Calculated properties

We ran r2SCAN+U on Li$_{2}$FeScSi$_{4}$O$_{12}$ (space group No. 5) and found that its modulus of rigidity is 66 GPa and its Young's modulus (Y) is 166 GPa.

When La$_{5}$Ir$_{19}$P$_{12}$ (space group No. 189) is calculated with r²SCAN, the modulus of rigidity is 78.1 GPa, the Young's modulus (Y) is 209 GPa, the Poisson coefficient is 0.34, the ρ$_{calc}$ is 13.8 g cm⁻³, the B is 216 GPa and the universal anisotropy index (5G_V/G$_{R}$ + K$_{V}$/K$_{R}$ − 6) is 0.04.

When Ca$_{2}$LaTaO$_{6}$ (space group No. 148) is calculated with r²SCAN, the modulus of rigidity is 64.0 GPa, the Young's modulus (Y) is 166 GPa, the Poisson coefficient is 0.29, the ρ$_{calc}$ is 5.70 g cm⁻³, the B is 132 GPa and the universal anisotropy index (5G_V/G$_{R}$ + K$_{V}$/K$_{R}$ − 6) is 0.38.

We ran r²SCAN on RuRh2In4 (space group I4/mmm) and found that its modulus of rigidity is 64.8 GPa, its Young's modulus (Y) is 169 GPa, its Poisson coefficient is 0.31, its ρ$_{calc}$ is 9.88 g cm⁻³, its B is 145 GPa and its universal anisotropy index (5G_V/G$_{R}$ + K$_{V}$/K$_{R}$ − 6) is 0.47.

When LiScSiO$_{4}$ (space group No. 62) is calculated with r²SCAN, the modulus of rigidity is 70 GPa and the Young's modulus (Y) is 174 GPa.

We ran r²SCAN on Tutton salt K$_{2}$Zn(SeO$_{4}$)$_{2}$·6H$_{2}$O and found that its modulus of rigidity is 11.1 GPa, its Young's modulus (Y) is 29.4 GPa, its Poisson coefficient is 0.32, its ρ$_{calc}$ is 2.61 g cm⁻³, its B is 26.7 GPa and its universal anisotropy index (5G_V/G$_{R}$ + K$_{V}$/K$_{R}$ − 6) is 0.47.

When cubic GeTe (space group Fm-3m) is calculated with r2SCAN+rVV10, the modulus of rigidity is 48 GPa and the Young's modulus (Y) is 110 GPa. Measurements on GeTe (R3m) find a shear modulus of 20 GPa (resonant ultrasound spectroscopy at room temperature) and a Young's modulus of 50.9 GPa (resonant ultrasound spectroscopy at room temperature).

We ran r²SCAN on Ta$_{5}$Ge (space group No. 65) and found that its modulus of rigidity is 64.4 GPa, its Young's modulus (Y) is 175 GPa, its Poisson coefficient is 0.36, its ρ$_{calc}$ is 15.5 g cm⁻³, its B is 201 GPa and its universal anisotropy index (5G_V/G$_{R}$ + K$_{V}$/K$_{R}$ − 6) is 2.2.

We ran r²SCAN on CaPd$_{6}$Si$_{4}$ (space group No. 187) and found that its modulus of rigidity is 53.1 GPa, its Young's modulus (Y) is 143 GPa, its Poisson coefficient is 0.35, its ρ$_{calc}$ is 7.79 g cm⁻³, its B is 161 GPa and its universal anisotropy index (5G_V/G$_{R}$ + K$_{V}$/K$_{R}$ − 6) is 0.29.

We ran r²SCAN on CoBe (space group No. 221) and found that its modulus of rigidity is 120 GPa and its Young's modulus (Y) is 302 GPa.

We ran r2SCAN+rVV10 on ordered Sn$_{0.75}$Ge$_{0.25}$Te (space group No. 123) and found that its modulus of rigidity is 34.1 GPa, its Young's modulus (Y) is 82.7 GPa, its Poisson coefficient is 0.21, its ρ$_{calc}$ is 6.42 g cm⁻³, its B is 48.2 GPa and its universal anisotropy index (5G_V/G$_{R}$ + K$_{V}$/K$_{R}$ − 6) is 2.2.

We ran r²SCAN on Sm$_{3}$WO$_{6}$(BO$_{3}$) (space group No. 173) and found that its modulus of rigidity is 63.6 GPa, its Young's modulus (Y) is 165 GPa, its Poisson coefficient is 0.30, its ρ$_{calc}$ is 7.50 g cm⁻³, its B is 139 GPa and its universal anisotropy index (5G_V/G$_{R}$ + K$_{V}$/K$_{R}$ − 6) is 0.03.

When YHfPt$_{4}$Ga$_{2}$ (space group No. 187) is calculated with r²SCAN, the modulus of rigidity is 55.5 GPa, the Young's modulus (Y) is 150 GPa, the Poisson coefficient is 0.35, the ρ$_{calc}$ is 13.8 g cm⁻³, the B is 161 GPa and the universal anisotropy index (5G_V/G$_{R}$ + K$_{V}$/K$_{R}$ − 6) is 0.14.

When Ca2YAu2 (space group P4/mbm) is calculated with r²SCAN, the modulus of rigidity is 22.4 GPa, the Young's modulus (Y) is 59.2 GPa, the Poisson coefficient is 0.32, the ρ$_{calc}$ is 7.07 g cm⁻³, the B is 54.3 GPa and the universal anisotropy index (5G_V/G$_{R}$ + K$_{V}$/K$_{R}$ − 6) is 0.40.

We ran r²SCAN on Hf$_{2}$NiCu$_{3}$ (space group No. 99) and found that its modulus of rigidity is 60.7 GPa, its Young's modulus (Y) is 161 GPa, its Poisson coefficient is 0.33, its ρ$_{calc}$ is 11.5 g cm⁻³, its B is 155 GPa and its universal anisotropy index (5G_V/G$_{R}$ + K$_{V}$/K$_{R}$ − 6) is 1.3.

We ran r²SCAN on MgCrSe$_{2}$ (space group No. 123) and found that its modulus of rigidity is 46.6 GPa, its Young's modulus (Y) is 115 GPa, its Poisson coefficient is 0.24, its ρ$_{calc}$ is 4.95 g cm⁻³, its B is 73.9 GPa and its universal anisotropy index (5G_V/G$_{R}$ + K$_{V}$/K$_{R}$ − 6) is 0.16.